{"compound": "Cr1 F3 K1", "space_group": "P3₁21", "method": "PBE", "crystallographic density Dx [g/cm^3]": 3.25, "decomposition energy (negative if stable) [meV per atom]": 119, "atomisation energy per atom [eV/atom]": 4.17}
{"compound": "C2 Sc1 Ta1", "space_group": "R3̄m", "method": "r2SCAN", "imaginary part of the interband dielectric function averaged over 800–2500 nm": 24.2, "mean absorption cross section per unit volume of a small sphere in water at wavelengths from 700 to 1350 nm [μm² per μm³]": 6.5, "mean absorption cross section per unit volume of a small sphere in water at wavelengths from 400 to 700 nm [μm² per μm³]": 16.4}
{"compound": "antifluorite Rb₂Se", "method": "WC", "cell volume per atom [Å^3/atom]": 42, "observed": "volume = 42.97 Å³/atom (diffraction)"}
{"compound": "Cu1 Mn2 N1 P2 Sr2", "space_group": "Immm", "method": "r2SCAN", "decomposition energy (negative if stable) [meV per atom]": 100}